Calculated properties

Mo_As in monoclinic titanium pyroarsenate (TiAs2O7) in #15 was studied in DD-RSH-CAM, where its ε(0/+) − E_v equals 4.52 eV and its E_c − ε(0/+) equals 1.92 eV. Within r2SCAN meta-GGA, CuZnP2O7 in C2 is found to have a convex hull distance ΔE_hull of 15 meV atom⁻¹, an atomization energy per atom of 4.90 eV per atom and a calculated density of 4.22 g/cc. the orthorhombic LiGeSbTe3 (010) surface in #44 was studied in r2SCAN meta-GGA, where its surface energy σ equals 0.20 J/m². The Mössbauer signal from 193Ir nuclei in tetragonal In6IrCa in #123 was studied in r2SCAN meta-GGA, where its Ir IS vs. Ir metal equals -0.31 mm/s. a-Se0.5Te0.3Ge0.2 was studied in r2SCAN+rVV10 (remark: a learned potential made the glass; its conductivities tend to be high), where its κ_min (Cahill-Pohl, 300 K) equals 0.23 W/(m·K), its high-temperature k_min from the Cahill model equals 0.24 W/(m·K), its longitudinal elastic wave speed equals 2.10 km s⁻¹ and its shear wave velocity equals 1.14 km s⁻¹. orthorhombic InScBa2S5 in #36 was studied in r2SCAN+rVV10 and r2SCAN, where its most intense Raman peak equals 345 cm-1, its strongest Raman peak area as % of total spectral area equals 10, its Raman scattering efficiency of the most intense mode equals 290 ×10⁻⁹ per cm per sr, its total Raman efficiency S_tot equals 2800 ×10⁻⁹ per cm per sr and its Tr(ε_∞)/3 equals 5.54. Within SevenNet-0 (machine-learned potential), tetragonal Sr5Ge3O8 in #107 (remark: without LO-TO splitting) is found to have a highest optical phonon frequency at Γ of 467 cm-1. monoclinic Pd2Ca3Sr4 in #12 was studied in r2SCAN meta-GGA (remark: metallic, and in good metals electrons carry most of the heat), where its ratio of bulk modulus to shear modulus equals 2.09, its P-wave velocity V_P equals 3.19 km s⁻¹, its shear wave velocity equals 1.73 km s⁻¹, its v_m equals 1.93 km s⁻¹, its Debye temperature θ_D equals 170 K and its glass limit of κ_lat equals 0.32 W/(m·K). NdMgNi4H7 in F-43m was studied in HSE06 hybrid DFT (remark: 4f moments left out), where its largest sphere-integrated Ni moment magnitude equals 0.66 Bohr magnetons. tetragonal cadmium indium selenide (CdIn2Se4) in #121 was studied in r2SCAN+rVV10, where its phonon cut-off frequency ν_max equals 239 cm-1, its zone-center wavenumber ν_LO of the highest longitudinal mode equals 237 cm-1, its mean vibrational frequency equals 132 cm-1, its Debye characteristic temperature from the first moment of the phonon spectrum equals 254 K, its maximum phonon gap width Δω_max equals 30 cm-1 and its ZPE equals 24.6 meV atom⁻¹. Within r2SCAN meta-GGA, Sc4C2SbS in P-6m2 is found to have an unscreened plasma frequency of 3.36 eV, an rms Fermi velocity ⟨v_F²⟩^(1/2) of 6.94 ×10⁵ m/s, a ρ_0λ product of 35.7 ×10⁻¹⁶ Ω m², a minimum plasma frequency of 0.75 eV, a ħω_p (max) of 4.08 eV and a ρλ product along the best axis of 24.9 ×10⁻¹⁶ Ω m². Within DD-RSH-CAM+SOC, orthorhombic germanium disulfide (GeS2) in #36 is found to have a computed electronic band gap of 1.52 eV. As measured, GeS2 (amorphous) has an optical gap of 3.07 eV (298 K, Tauc gap). orthorhombic Rb5GeP3 in #62 was studied in r2SCAN+rVV10, where its minimum Ge–P interatomic distance equals 2.26 Å, its minimum Rb–P interatomic distance equals 3.36 Å and its shortest Rb–Rb distance equals 3.45 Å. Within r2SCAN meta-GGA, monoclinic PdNi3TiZr2As4 in #6 is found to have a ρλ along the worst axis of 134 ×10⁻¹⁶ Ω m². La2ZnO2 in I4/mmm was studied in r2SCAN meta-GGA, where its interband ε_2 at 3 eV equals 3.6 and its interband ε_2 at 5 eV equals 4.0. Within r2SCAN meta-GGA, tetragonal TaTiC2 in #123 is found to have an E_f of -0.90 eV per atom. Within r2SCAN+D4, C2N2O3 in Pnma (remark: doubtful: it includes the strain energy of another functional's geometry) is found to have an E_f of 0.49 eV per atom. Within r2SCAN meta-GGA, BaGaAl3 in I4mm is found to have a shear modulus of elasticity of 40.8 GPa, an elastic modulus (E) of 98.4 GPa, a Poisson's coefficient ν of 0.20, a calculated density of 4.16 g/cc, a bulk modulus of 55.4 GPa and a universal elastic anisotropy index of 0.04. Within PET-OMAD-S (machine-learned potential), orthorhombic Cu2LuSi in #63 (remark: without LO-TO splitting) is found to have a highest optical phonon frequency at Γ of 333 cm-1. A random alloy of SnSe0.9Te0.1 in Pnma was studied in HSE06 hybrid DFT, where its computed band gap in the presence of spin-orbit coupling equals 0.99 eV and its computed lowest direct bandgap equals 1.33 eV. In the lab, undoped SnSe0.9Te0.1 (alloy, Pnma) shows a band gap of 0.76 eV (95% dense, UV-Vis-NIR reflectance). Within r2SCAN with the coupling to phonons, rhombohedral Sc2N in #166 is found to have a γ (r2SCAN, with SOC correction if any) of 7.32 mJ/(mol K²). tetragonal In2ZnTi9 in #123 was studied in r2SCAN meta-GGA, where its Ti 3d orbital occupancy per atom equals 2.9, its Ti 3d-band center vs. E_F (occupied states) equals -1.43 eV, its Zn 3d orbital occupancy per atom equals 9.9, its Zn 3d-band center vs. E_F (occupied states) equals -6.98 eV, its In 5s orbital occupancy per atom equals 1.2 and its In 5s-band center vs. E_F (occupied states) equals -6.40 eV. orthorhombic AuEuGe in #44 was studied in r2SCAN meta-GGA, where its mean imaginary dielectric constant ε₂ due to interband transitions at wavelengths of 800 to 2500 nm equals 23. tetragonal Ag3LiY2Ba2 in #107 (-1.5% uniaxial strain along [001]) was studied in DFT (PBEsol), where its electronic density of states near the Fermi level (within about 0.2 eV) equals 0.877 states/eV per atom, its E(ε) − E(0) equals 0.797 meV atom⁻¹ and its stress along the uniaxial loading direction (positive for tension) equals -0.627 GPa. trigonal In2Au2Sb in #164 (+2% biaxial strain in the (0001) plane) was studied in DFT (PBEsol) (remark: doubtful), where its E(ε) − E(0) equals 3.168 meV atom⁻¹. triclinic CuRb4Si2O7 in #2 was studied in r2SCAN+U, where its convex hull distance ΔE_hull equals 0.0 meV atom⁻¹ and its calculated density equals 3.68 g/cc. Within HSE06 hybrid DFT, monoclinic Zr4Sr3BaO12 in #6 is found to have a high-frequency dielectric constant of 4.07, a refractive index n of 2.02, a birefringence magnitude of 0.010, a sub-bandgap reflectance of 0.114 and an electronic polarizability α_e of 34.2 Å³ per formula unit. Within r2SCAN+rVV10, the orthorhombic ScMgYSe4 (011) surface in #74 (top layer a half layer of Y, then Mg, from the bulk band edges) is found to have a CBM depth below vacuum of 3.53 eV. monoclinic SnMnCu2Te2S2 in #5 was studied in r2SCAN meta-GGA, where its bulk elastic modulus equals 58 GPa. Within r2SCAN meta-GGA, La4PdS7 in C2/m is found to have an interband transition threshold of 0.45 eV, a solar absorptance of an opaque sample of 75 %, a luminous transmittance of a 10 nm thick film of 73 %, a hyperbolic bandwidth of 0.00 eV and a mean imaginary dielectric constant ε₂ due to interband transitions at wavelengths of 800 to 2500 nm of 2.4. Within DFT-LDA, monoclinic lanthanum oxysulfate (La2O2(SO4)) in #15 is found to have an a-axis lattice constant of 14.198 Å, a cell length b of 4.210 Å, a c-axis lattice parameter of 8.218 Å and a lattice angle β of 106.90 degrees. In the lab, it shows a = 14.349, b = 4.285, c = 8.386 Å (powder, neutron and X-ray diffraction, on the paper's own axes). Within r2SCAN+rVV10, orthorhombic GaY2Sb in #63 is found to have a mean imaginary dielectric constant ε₂ due to interband transitions at wavelengths of 800 to 2500 nm of 15.